HSE06 gives As3 Fe2 Li3 O12 (P2₁/c, No. 14) a calculated lowest direct bandgap of 4.08 eV.
HSE06 gives Sc1 Sr1 Te4 Y1 (P2/m, No. 10) a calculated lowest direct bandgap of 1.02 eV, a calculated band-gap energy (incl. SOC) of 0.73 eV and a calculated SOC-corrected minimum direct gap of 0.73 eV.
r²SCAN predicts that Cd2 Ir1 K2 O6 (C2/m, No. 12) has a calculated lowest direct bandgap of 0.72 eV and a calculated band-gap energy (incl. SOC) of 0.51 eV.
HSE06 gives Mn1 Na2 S6 Zr2 (C2/m, No. 12) a calculated lowest direct bandgap of 2.08 eV.
HSE06 gives F12 Fe4 Zn1 (C2/m, No. 12) a calculated lowest direct bandgap of 1.61 eV.
HSE06 predicts that La3InO6 (Cmc21) has a calculated lowest direct bandgap of 4.47 eV, a volumetric mass density of 6.37 g/cm³ and an E_compound − E_competing phases of 21 meV per atom.
HSE06 gives Al1 Bi2 Cs2 Na1 (Ibam, No. 72) a calculated lowest direct bandgap of 1.25 eV, a calculated band-gap energy (incl. SOC) of 0.59 eV and a calculated SOC-corrected minimum direct gap of 0.68 eV.
HSE06 predicts that CdSbAt (P21/m) has a calculated lowest direct bandgap of 0.73 eV, a calculated band-gap energy (incl. SOC) of 0.47 eV and a calculated SOC-corrected minimum direct gap of 0.47 eV.
DD-r2SCANH with spin-orbit coupling predicts that P1 S4 Tl3 (Pnma, No. 62) (structure relaxed with r2SCAN+rVV10) has a calculated lowest direct bandgap of 2.83 eV. When it is measured, the band gap is 2.2 eV (from P K emission and absorption edges, error 0.3 eV, X-ray emission and absorption).
HSE06 gives Al1 Li2 Nb2 O10 V1 (I4/m, No. 87) a calculated lowest direct bandgap of 3.24 eV.
HSE06 gives Y2OBr3 (C2/m) a calculated lowest direct bandgap of 1.55 eV and a calculated band-gap energy (incl. SOC) of 1.47 eV.
HSE06 gives La2CuSbS5 (Pnma) a calculated lowest direct bandgap of 1.17 eV. In the lab, La2CuSbS5 (Ima2) shows a band gap of 2.06 eV.